Formula & Symmetry & Case & Method & Remark & Result & experimental value \\
\hline
CoSO4 (cobalt sulfate) & F-43m & - & r²SCAN+U & - & convex hull distance ΔE_hull 131 meV/atom; ρ 2.12 g cm⁻³ & CoSO4 (phase not stated): density 3.71 g/cm³ (given as specific gravity) \\
Sr2InSbO6 & P21/c & at 600 K & r²SCAN & - & ω at 50% κph accumulation 67 1/cm; ω at 90% κph accumulation 430 1/cm & - \\
Rb3BaNi2F9 & P-3m1 & - & HSE & - & magnitude of the largest Ni magnetic moment within atomic spheres 1.75 μB & - \\
BaSn2O3 & C2/c & - & r²SCAN & has imaginary modes; without LO-TO splitting & highest-frequency Γ mode without LO–TO splitting 636 1/cm & - \\
Sb(0001)/1L MoSSe (Se side down) junction & - & - & r²SCAN+rVV10 with HSE06 band edges & this method failed a lab check: a barrier's change between two contacts, against spectra & ΦBn 0.525 eV; ΦBp 1.422 eV & - \\
NbNi4Au & F-43m & - & r²SCAN & - & ħω_p 2.26 eV; vF,rms 2.14 ×10⁵ m/s; ρ0 × λ 22.7 ×10⁻¹⁶ Ω m² & - \\
CuAu6Ge & I4/mmm & - & r²SCAN & - & dNN(Au–Ge) 2.75 angstrom; dNN(Cu–Au) 2.75 angstrom; closest Au–Au contact distance 2.93 angstrom & - \\
Ca3V2O8 (calcium orthovanadate) & C2 & - & HSE & - & calculated minimum direct energy gap 5.257 eV & Ca3V2O8 (R3c): optical gap 3.55 eV (powder, UV-vis diffuse reflectance onset) \\
LaMg2Ni2 & C2/m & - & r²SCAN & - & bulk elastic modulus 60 GPa & - \\
C6H2N10O10 & P21/c & - & r²SCAN+rVV10 & - & V/N 11.3 Å³/atom & volume 11.84 Å³/atom (150 K, diffraction) \\
BaAu2Ge2 & I4/mmm & - & r²SCAN & - & electronic density of states at the Fermi level N(EF) 0.35 per eV per atom & - \\
Mo3Mn5 & P4/mmm & - & PET-OMat-S (machine-learned potential) & - & V/N 13.0 Å³/atom & - \\
MnPd3Au & C2/c & - & r²SCAN & - & N(EF) including spin-orbit coupling 0.37 per eV per atom & - \\
Mg2HgS3 & Fdd2 & neutral Hg vacancy, Hg-rich & r²SCAN & - & Δμ_tot 0.0 μB & - \\
CaSn2O5 & Cmcm & holes & HSE06 + SOC & - & Seebeck coefficient (1e+18 cm⁻³ doping, 300 K) 722 μV K⁻¹; Seebeck coefficient (1e+19 cm⁻³ doping, 300 K) 523 μV K⁻¹; Seebeck coefficient (1e+20 cm⁻³ doping, 300 K) 326 μV K⁻¹; Seebeck coefficient (1e+21 cm⁻³ doping, 300 K) 141 μV K⁻¹ & - \\
Ca3La3As2PS3 & Cm & - & HSE & - & formation energy per atom -1.98 eV atom⁻¹ & - \\
Fe4O5F3 & Pc & - & r²SCAN+U & - & convex hull distance ΔE_hull 71 meV/atom; ρ 4.67 g cm⁻³ & - \\
AgAlGeS4 & I-4 & at 300 K & r²SCAN & - & phononic part of the thermal conductivity 2.4 W/(m·K); isotope-pure lattice thermal conductivity (LTC) 2.4 W/(m·K); phonon thermal conductivity for a grain size of 100 nm 1.4 W/(m·K); thermal diffusivity α (lattice only) 1.5 mm²/s; CV 1.60 MJ/(m³ K); heat-capacity-weighted anharmonic phonon linewidth as a percentage of frequency 3.1 & - \\
In5Sn2Bi5 & C2/m & - & r²SCAN+rVV10 & - & hyperbolic bandwidth 0.00 eV; average interband ε₂ between 800 and 2500 nm 88 & - \\
BaNi4P2 & R-3m & - & r²SCAN & - & resistivity–mean free path product along the worst axis 18.0 ×10⁻¹⁶ Ω m² & - \\
LaNiI & P-3m1 & - & r²SCAN+rVV10 & - & convex hull distance ΔE_hull 31 meV/atom; E_coh 4.49 eV atom⁻¹; ρ 6.12 g cm⁻³; ΔHf (incl. SOC) -0.958 eV atom⁻¹ & - \\
Mg4GeN4(1 1 1) & P-1 & - & r²SCAN & - & γ_surf 1.44 J/m² & - \\
L12 TiPt3 & Pm-3m & - & r²SCAN & - & ħΩ_p 2.6 eV; RMS Fermi speed 0.38 ×10⁶ m/s; logarithmic average phonon frequency ω_log 14 meV; λ-weighted rms phonon frequency √⟨ω²⟩ 18 meV; EPC constant λ × second moment of the phonon energy ⟨ω²⟩ 32 meV²; energy below which phonons contribute 50% of the EPC constant λ 17 meV & - \\
HgSnSe & P3m1 & - & HSE06 + SOC & - & σ/τ (undoped, 300 K) 47 ×10¹⁸ per Ω m s; σ/τ (undoped, 600 K) 53 ×10¹⁸ per Ω m s; σ/τ (undoped, 900 K) 64 ×10¹⁸ per Ω m s & - \\
SnP2S6 & R3 & on the r2SCAN+rVV10 structure & G0W0 from HSE06 & - & calculated Eg 2.68 eV & band gap 2.3 eV (layered rhombohedral R3, single crystal, UV-Vis-NIR transmission) \\
V2RhIr5(1 1 3) & P4/mmm & - & r²SCAN & - & γ_surf 3.00 J/m² & - \\
ordered Cs0.5Na0.5BH4 & R-3m & - & r²SCAN & - & dNN(B–H) 1.22 angstrom; dNN(Na–H) 2.40 angstrom; dNN(Cs–H) 3.05 angstrom & - \\
NiAgZn2 & R-3m & - & r²SCAN & - & avg. Bader vol. (Ni) 12.7 Å3; avg. Bader vol. (Ag) 16.6 Å3; avg. Bader vol. (Zn) 13.0 Å3 & - \\
Ba2CaF6(0 0 1) & Immm & terminated by a half-occupied layer of CaF2 over 2 F & r²SCAN & - & outward relaxation of surface Ca atoms relative to the slab center -0.26 angstrom; outward relaxation of surface F atoms relative to the slab center -0.02 angstrom & - \\
Li4MnNb2WO12 & P1 & - & r²SCAN+U & - & valence-band separation Ev1 − Ev2 within the VBM spin channel 0.01 eV & - \\
CoNi2CuAl4 & R-3m & neutral Cu vacancy, 32-atom cell, from the pure elements & GGA-PBEsol & - & energy of formation 0.21 eV & - \\
BaAs2Te2Se6 & P-1 & - & r²SCAN+rVV10 & - & electron effective mass mn* (density of states) 1.0 m₀; effective density of states in the conduction band at 300 K 2.6e+19 cm⁻³; energy separation between the two lowest conduction bands 0.45 eV; hole mass 0.58 m₀; valence-band density-of-states effective mass 1.4 m₀; effective density of states at the valence band edge at 300 K 4e+19 cm⁻³ & - \\